DFT results

Within r2SCAN+rVV10, InTe2 (C2/m, No. 12) is found to have a Drude plasma frequency of 0.51 eV, a Fermi velocity vF (rms) of 2.46 ×10⁵ m/s, a figure of merit ρ0λ of 529 ×10⁻¹⁶ Ω m², a lowest plasma frequency ωp of 0.27 eV, a maximum plasma frequency of 0.64 eV and a product of bulk resistivity and mean free path (ρ0λ) along the optimal axis of 359 ×10⁻¹⁶ Ω m².
Within r2SCAN+DMFT at 600 K with a fixed double counting, paramagnetic, B20 CoGe (P213, No. 198) (double counting: fixed, bands: r2scan, kelvin: 600) is found to have a DMFT-calculated electronic gap of the paramagnet of 0.0 eV, an effective mass enhancement from dynamical mean-field theory of 1.39, a linear specific-heat coefficient γ (DMFT, per f.u.) of 1.7 mJ/(mol K²), a largest long-time local moment (z component, paramagnetic DMFT) of 0.12 μ_B and a max. local √⟨m_z²⟩ (DMFT) of 1.36 μ_B. Measurements on CoGe (P213) find a band gap of 0 eV (metallic, no gap).
LiMg6AlO8 (Fm-3m, No. 225) was studied in r2SCAN+rVV10, where its density equals 3.57 g cm⁻³, its formation energy with respect to competing phases equals 7 meV/atom and its cohesive energy Ec equals 5.46 eV per atom.
Zr3Ir2AuZn3 (P-62m, No. 189) was studied in r2SCAN, where its Zn 3d electron count per atom (filled states) equals 9.9 and its EF-referenced center of mass of the occupied Zn 3d partial DOS equals -7.33 eV.
N on S's site in In4GeS4 (Pa-3) was studied in r2SCAN, against HSE06's band edges, where its donor energy level below the bottom of the conduction band equals 1.91 eV, its acceptor level position above Ev equals 1.13 eV and its depth of the defect's deepest level from the nearer band edge equals 0.89 eV.
ZrOs3 (Pm-3m, No. 221) was studied in the RPA on the bulk modulus (on r2SCAN's orbitals), where its B0 (RPA) equals 284 GPa.
Within r2SCAN, Ag2ZnGa3 (Pmm2, No. 25) is found to have a formation enthalpy of 0.1 eV per atom.
Na3ErTm2S6 (C2/m, No. 12) was studied in r2SCAN, where its volume per atom equals 22 A^3/atom.
Tl3La2US6 (C2/m) was studied in r2SCAN+rVV10 shifted to the HSE06 gap, where its long-wavelength index of refraction equals 2.69, its optical dielectric constant equals 7.22, its optical constant n at 589 nm equals 2.38, its Δn(λ → ∞) equals 0.156, its birefringence Δn at 589 nm equals 0.693 and its E_onset (direct absorption, α = 1/μm) equals 1.54 eV.
Within r2SCAN, CuCrTiS4 (Ima2, No. 46) is found to have a log-log slope of magnetic moment versus volume of 0.43 and a bulk modulus B of 97.0 GPa.
TiMnRh6 (P4/mmm, No. 123) was studied in r2SCAN, where its titanium electric field gradient (Vzz) equals -0.42 ×10²¹ V/m², its Ti quadrupolar asymmetry parameter ηQ equals 0.00, its Ti quadrupolar coupling magnitude equals 2.49 MHz, its highest NQR transition frequency for Ti equals 0.533 MHz, its manganese electric field gradient (Vzz) equals 0.55 ×10²¹ V/m² and its Mn quadrupolar asymmetry parameter ηQ equals 0.00.
The (100) surface of SrCrNiP2 (I-4m2) (3.8 Å film) was studied in PBEsol, where its surface energy per unit area equals 1.3 J/m^2.
Within rSCAN, CsRbAgSb (P21/m, No. 11) is found to have a hole effective mass (harmonic mean over directions) of 1.974 m0.
Within r2SCAN+rVV10, BeSe(110) on Gd2O3(110) is found to have an ideal work of separation (W_sep) of 1.96 J/m^2, a minimum atom–atom distance between film and substrate of 1.52 angstrom and an interfacial dipole of 3.06 eV.
Within r2SCAN, CuUO4 (P21/c, No. 14) is found to have an rms vibrational amplitude of O in the a direction at 298 K of 0.090 angstrom, an rms displacement of O along the b axis at 298 K of 0.097 angstrom and a u_rms of O along c at 298 K of 0.108 angstrom.
BaPb2O3 (Immm, No. 71) was studied in LDA, where its average electron effective mass equals 0.26 m0.
Within r2SCAN+rVV10, Cs2Au2TiTe4 (C222, No. 21) (remark: without LO-TO splitting) is found to have an ω_max(Γ) of 273 cm⁻¹.
Within r2SCAN+rVV10 with HSE06 band edges, a tellurium vacancy in Sb2OTe2 (C2/m, No. 12) (Wyckoff position 4i (0.35, 0, 0.41), at the chemical potential limit that most favours the defect) (remark: further charges may be stable) is found to have a formation energy (charge +2, Fermi level at VBM) of 0.36 eV and a formation energy (charge +1, Fermi level at VBM) of 0.43 eV.
Within r2SCAN + spin-orbit coupling, p-type carriers in α-Hg2MoO4 is found to have a S (300 K, doping 1e+18 cm⁻³) of 510 μV K⁻¹, a S (300 K, doping 1e+19 cm⁻³) of 315 μV K⁻¹, a S (300 K, doping 1e+20 cm⁻³) of 146 μV K⁻¹ and a S (300 K, doping 1e+21 cm⁻³) of 68 μV K⁻¹.
Ba2Cu2SeSF2 (P4mm) was studied in r2SCAN, where its vibrational Helmholtz free energy at 50 K equals 26 meV/atom, its vibrational Helmholtz free energy at 100 K equals 21 meV/atom, its vibrational Helmholtz free energy at 200 K equals -2 meV/atom, its vibrational Helmholtz free energy at 298 K equals -37 meV/atom, its vibrational Helmholtz free energy at 600 K equals -185 meV/atom and its vibrational Helmholtz free energy at 1000 K equals -442 meV/atom.
Within PBEsol+D3(BJ), B5N4P (I-4) (+2.4% uniaxial strain along [001]) is found to have a computed lowest direct band-gap energy E_dir of 3.301 eV.
Tb2GeTaN5 (Cmc21, No. 36) was studied in r2SCAN, where its average electron effective mass equals 0.40 m0.
a (001)-oriented Cd(C4H4N2)(SCN)2 surface (P21/m, No. 11) was studied in band alignment in G0W0 (on r2SCAN's bands), where its surface G0W0 ionization potential equals 7.12 eV and its electron affinity χ of the lowest-energy surface from G_0W_0 equals 2.10 eV.
Within r2SCAN+rVV10, C2HN3PbS (Pbca, No. 61) is found to have a Pb 6s electron count per atom (filled states) of 1.9, a mean energy of the filled lead 6s states measured from the valence band edge of -6.67 eV, a Pb 6p electron count per atom (filled states) of 1.2, a mean energy of the filled lead 6p states measured from the valence band edge of -3.63 eV, a C 2p electron count per atom (filled states) of 2.3 and a mean energy of the filled carbon 2p states measured from the valence band edge of -6.08 eV.